Within r2SCAN+rVV10, C38H32O4Si4 (space group P-1) is found to have a formation energy from the elements of -0.23 eV per atom. Within r2SCAN, barium titanium fluoride (BaTi2F10) (space group C2/c) is found to have a bulk modulus of 52 GPa. Within r2SCAN+U, NaMoH2F8 (space group Cccm) is found to have an energy above the ground-state hull of 0.0 meV per atom and a crystallographic density D_x of 2.89 g/cm³. intermetallic YRuAl5 (space group P4/mmm) was studied in r2SCAN, where its bulk modulus equals 101 GPa. Within HSE06, with r2SCAN's spin-orbit correction, cubic stannic oxide (space group Pa-3) is found to have a computed energy gap of the photodiode's absorbing layer of 2.57 eV. ScNi2 (space group Fd-3m) (+2% uniaxial strain along [001], other dimensions held) was studied in HSE06, where its computed energy band gap equals 0.00 eV. copper gold fluoride (CuAuF6) (space group R-3) was studied in r2SCAN and HSE06, where its static dielectric constant ε_0 equals 14.9. Within r2SCAN+rVV10, LiAg2Br2Cl (space group Cmc21) is found to have an effective electron mass in the b direction of 0.34 m0, a m_e* along a of 0.35 m0 and a conduction-band effective mass along c of 0.36 m0. Within r2SCAN+rVV10, Rb2Hg3Se4 (space group Ibam) is found to have a C44 of 12.4 GPa, a C55 of 2.6 GPa and a C66 of 17.4 GPa. Within r2SCAN with spin–orbit coupling, CB electrons in calcium tungsten oxide (Ca2WO5) (space group C2) is found to have a Seebeck coefficient S at T = 300 K and doping concentration 1e+18 cm⁻³ of -653 μV/K, a Seebeck coefficient S at T = 300 K and doping concentration 1e+19 cm⁻³ of -456 μV/K, a Seebeck coefficient S at T = 300 K and doping concentration 1e+20 cm⁻³ of -265 μV/K and a Seebeck coefficient S at T = 300 K and doping concentration 1e+21 cm⁻³ of -107 μV/K. Within r2SCAN, intermetallic NbCrPd14 (space group P4/mmm) is found to have an absolute value of eQV_zz/h at the chromium nucleus of 7.13 MHz and a highest NQR transition frequency for Cr of 3.56 MHz. In experiments on CrRh2Sn (I4/mmm), a = 4.093, c = 7.291 Å (tetragonally distorted Heusler). intermetallic CrRh2Sn (space group I4/mmm) was studied in PBEsol, where its a-axis lattice constant equals 4.032 Å, its cell parameter along the c axis equals 7.244 Å, its crystallographic density D_x equals 10.62 g/cm³ and its mean nearest-neighbour distance equals 2.710 Å. The Zr 3d core level of ZrTiO4 (space group P2/c) (reference: zirconium, in space group 194) was studied in r2SCAN, where its core-electron binding energy (CEBE) measured from the VB top equals 179.77 eV, its shift in binding energy equals 0.97 eV, its initial-state term of the binding energy shift ΔE_B equals -0.96 eV and its screening contribution to ΔE_B equals 1.93 eV. Within r2SCAN, Pt3Ag (space group Cmmm) is found to have an average Bader charge of Pt of -0.11 e and an average Bader charge of Ag of 0.32 e. ordered Cr2Se1.5S1.5 (space group R3) was studied in r2SCAN, where its lattice vibrational free energy at 50 K equals 40 meV per atom, its lattice vibrational free energy at 100 K equals 38 meV per atom, its lattice vibrational free energy at 200 K equals 24 meV per atom, its lattice vibrational free energy at 298 K equals 1 meV per atom, its lattice vibrational free energy at 600 K equals -113 meV per atom and its lattice vibrational free energy at 1000 K equals -322 meV per atom. Within PET-MAD-S 1.6 (machine-learned potential), CaMg2CdTeSe3 (space group Immm) (remark: doubtful: the cell and its end members may not have kept one structure) is found to have a mixing energy relative to CaMg2CdSe4 and CaMg2CdTe4 in the I4/mmm structure of 38.16 meV per atom. SrCaHf3O8 (space group Cm) was studied in r2SCAN, where its maximum phonon frequency at Γ (simulation cell) equals 661.4 1/cm and its mixing energy relative to Ca2Hf3O8 and Sr2Hf3O8 in the C2/m structure equals 4.573 meV per atom. intermetallic Ba2Sr2Pd3 (space group C2/m) was studied in r2SCAN, where its closest Pd–Pd contact distance equals 3.00 Å, its Sr–Pd nearest-neighbor distance equals 3.02 Å and its Ba–Pd nearest-neighbor distance equals 3.27 Å. a crystalline HfMoN2/Al2O3 gate stack was studied in r2SCAN with HSE06 band edges (remark: a learned potential made the glass; doubtful), where its hole injection barrier equals 5.115 eV. In experiments on CdP2O6 (C2/c), the volume is 13.41 Å³/atom (296 K, diffraction). CdP2O6 (cadmium metaphosphate) (space group P212121) was studied in r2SCAN, where its average volume per atom equals 13.0 Å^3/atom. In the lab, VAu2 (Cmcm) shows a volume of 15.93 Å³/atom (diffraction). Within r2SCAN, VAu2 (space group I4/mmm) (remark: not the ground state) is found to have an average volume per atom of 16.7 Å^3/atom. Within r2SCAN+rVV10, P-6m2 MoC(11-20) on P63/mmc LiNbO2(0001) (remark: this method failed a lab check: work of separation) is found to have an ideal work of separation of 1.67 J m⁻². ordered BaZnSn0.5Ge0.5 (space group P-6m2) was studied in r2SCAN, where its modulus of rigidity equals 29.0 GPa, its Young's modulus E equals 70.7 GPa, its Poisson's coefficient ν equals 0.22, its crystallographic density D_x equals 5.56 g/cm³, its K equals 41.6 GPa and its universal anisotropy equals 0.11. Within HSE06, Cl_O in high-barium disilicate (at (0.23, 0.01, 0.91), Wyckoff 8f) is found to have an E(+1/-1) - E_VBM of 4.82 eV and an E_CBM - E(+1/-1) of 1.75 eV. Within HSE06 with spin–orbit coupling, rhombohedral silver bismuth selenide (space group R-3m) is found to have an intrinsic S at T = 300 K (DOS scattering model) of -536 μV/K, an intrinsic S at T = 600 K (DOS scattering model) of -272 μV/K and an intrinsic S at T = 900 K (DOS scattering model) of -168 μV/K. Within r2SCAN, Nb3B3C (space group Cmcm) is found to have an ε_2^inter(3 eV) of 15 and an ε_2^inter(5 eV) of 11. In7Se2S7 (space group P3m1) was studied in r2SCAN+rVV10, where its net spin moment equals 0.00 μ_B/atom. Fe2B(101) deposited on TiAlN2(001) [rock salt (100)] was studied in r2SCAN+rVV10, where its ideal work of separation equals 3.06 J m⁻², its shortest distance across the interface equals 2.00 Å and its contact potential equals 2.61 eV. Within r2SCAN, strontium lead chromium oxide (SrPbCr2O8) (space group I-4m2) is found to have a c13 of 44.16 GPa, a c33 of 177.9 GPa, a c44 of 20.33 GPa, a Poisson's ratio ν_H in the Hill approximation of 0.379, a speed of sound (longitudinal, polycrystalline) of 4.386 km/s and a v_t (polycrystal) of 1.935 km/s. Within PBEsol+DMFT at 600 K, paramagnetic, manganese thorium nitride (MnTh2N3) (space group Immm) (double counting: following, bands: pbesol, kelvin: 600) is found to have a PM-state E_gap (DMFT) of 0.0 eV, a long-lived local magnetic moment (DMFT) of 2.73 Bohr magnetons and a DMFT local moment μ_loc (instantaneous) of 3.09 Bohr magnetons. lithium nickel cobalt oxide (Li2NiCoO4) (space group C2/c) was studied in r2SCAN+U, where its bulk modulus equals 155 GPa. Within PBEsol, tantalum tungsten nitride (Ta2WN3) (space group P-62c) is found to have a c33 of 635.0 GPa, a c44 of 161.5 GPa, a Poisson's ratio ν_H in the Hill approximation of 0.315, a speed of sound (longitudinal, polycrystalline) of 5.952 km/s, a v_t (polycrystal) of 3.093 km/s and a Debye characteristic temperature from elastic data of 462.8 K.